Simulation summary

r2SCAN gives a NiCo4(110) slab in I4/m, no. 87 (terminated by Ni over Co) an electron work function of 4.42 eV. r2SCAN predicts that PtLa3N in Pnma, no. 62 has a real dielectric function ε1(633 nm) of -3.0 and an imaginary permittivity ε″ at 633 nm of 12. r2SCAN gives Ti5Cu2S10 in P-1, no. 2 a bare plasma frequency ωpl of 2.37 eV, an RMS Fermi velocity of 2.86 ×10⁵ m/s, a product of electrical resistivity ρ and carrier mean free path λ of 27.0 ×10⁻¹⁶ Ω m², a lowest free-carrier plasma energy of 1.55 eV, an ωp,max of 2.81 eV and a resistivity × MFP along the best axis of 19.6 ×10⁻¹⁶ Ω m². r2SCAN gives CaSnTeO6 in P312 (at 600 K) a frequency at 50% cumulative lattice thermal conductivity of 78 1/cm and a frequency at 90% cumulative lattice thermal conductivity of 196 1/cm. r2SCAN gives SnZn3F8 in Cm, no. 8 an effective mass of electrons of 0.99 m_e. HSE06 gives a Mo vacancy in strontium magnesium molybdenum oxide (Sr2MgMoO6) in I4/m, no. 87 (remark: further charges may be stable) a transition level (3+/4+) above Ev of 0.72 eV, a transition level (3+/4+) below Ec of 2.82 eV, a triple donor level (2+/3+) above Ev of 1.17 eV, a triple donor level (2+/3+) below Ec of 2.37 eV, a transition level (2−/2+) above Ev of 2.11 eV and a transition level (2−/2+) below Ec of 1.44 eV. r²SCAN for the defects, against the other code's G0W0 band edges predicts that Ga5Sc3O12 in Cm, no. 8 has a depth of the n-type pinning level below the G₀W₀ quasiparticle CBM of -0.10 eV. PBEsol predicts that Fe5Te4 in I4/m has an atomic volume of 18.1 A^3/atom. PET-MAD-S 1.6+D3(BJ) (machine-learned potential) gives Sn3S2Se4 in P3m1, no. 156 an incompressibility of 37 GPa. r2SCAN gives Sr2PtRuO6 in C2/m (at 300 K) a cubic anharmonicity of the forces at classical thermal amplitudes as a percentage of the harmonic term of 17, a % of heat-carrying phonon scattering from 4ph processes of 9 and a percent of lattice heat conduction due to interband phonon tunneling of 4. r²SCAN+U predicts that iron(II) metasilicate (FeSiO3) in C2/c, no. 15 has an atomic volume of 11.2 A^3/atom. Experiment gives FeSiO3 (Pbca) a volume of 10.94 Å³/atom (diffraction). r2SCAN predicts that a fergusonite yttrium orthoniobate(010) slab (terminated by 2 O over Y, from the bulk band edges) has a surface ionization energy of 7.67 eV. r2SCAN gives LaYS2F2 in P4mm (remark: signs depend on the cell's orientation) a piezoelectric modulus d15 of 2.9 pC/N, a piezoelectric modulus d31 of 1.3 pC/N and a piezoelectric modulus d33 of -1.2 pC/N. r²SCAN+SOC gives CB electrons in ZnBa3O4 in R-3c, no. 167 a Seebeck coefficient α for a doping density of 1e+18/cm³ at 300 K of -556 uV/K, a Seebeck coefficient α for a doping density of 1e+19/cm³ at 300 K of -359 uV/K, a Seebeck coefficient α for a doping density of 1e+20/cm³ at 300 K of -173 uV/K and a Seebeck coefficient α for a doping density of 1e+21/cm³ at 300 K of -42 uV/K. r2SCAN predicts that CsRb2Au3 in P4/mmm has a conduction-band density-of-states effective mass of 0.53 m_e, a Nc at 300 K of 9.8e+18 per cm³, an energy separation between the two lowest conduction bands of 1.02 eV, an effective mass of holes of 0.21 m_e, a m*_DOS,h of 0.20 m_e and an effective DOS Nv (T = 300 K) of 2.2e+18 per cm³. r2SCAN predicts that a Rh3CeB(110) slab in Pm-3m, no. 221 (terminated by CeRhB over 2 Rh) has an electron work function of 2.64 eV. HSE03 predicts that Al2SbAs in P4/mmm, no. 123 has an atomic volume of 20.9 A^3/atom. r2SCAN predicts that PtScLiSi in F-43m, no. 216 has an energy above the convex hull of 0.0 meV atom⁻¹, a cohesion energy of 4.97 eV/atom, a ρ_calc of 7.75 g/cc and a SOC-corrected formation energy of -0.974 eV/atom. r2SCAN gives Pd8Sc2Te in P4/mmm, no. 123 a formation energy per atom of -0.74 eV/atom. r2SCAN gives Ag4Ba3Ge2 in C2/m, no. 12 an elastic tensor component C44 of 12.9 GPa, an elastic tensor component C55 of 19.3 GPa, an elastic tensor component C66 of 9.4 GPa, an elastic tensor component C15 of -5.2 GPa, an elastic tensor component C25 of -8.3 GPa and an elastic tensor component C35 of -4.7 GPa. PBEsol predicts that a neutral N vacancy in AuLaN in P4/nmm, no. 129 (24-atom simulation cell) has a DOS near EF (about ±0.4 eV) of 0.324 states/eV per atom. r²SCAN with HSE06 band edges predicts that the RhSb/β-Ga2O3(001) metal-semiconductor junction (remark: this method failed its lab check) has a φBn of 0.98 eV and a φBp of 3.21 eV. r²SCAN and r²SCAN+rVV10 gives Ag2BaSiSe4 in I-42m, no. 121 (remark: signs depend on the cell's orientation) a linear electro-optic coefficient r41 of 2.11 pm/V and a linear electro-optic coefficient r63 of 1.74 pm/V. r²SCAN+rVV10 gives Rb2HfBr2Cl4 in I4/mmm a conduction-band density-of-states effective mass of 5.4 m_e, a Nc at 300 K of 3.1e+20 per cm³, an energy separation between the two lowest conduction bands of 0.00 eV, an effective mass of holes of 1.6 m_e, a m*_DOS,h of 4.0 m_e and an effective DOS Nv (T = 300 K) of 2e+20 per cm³.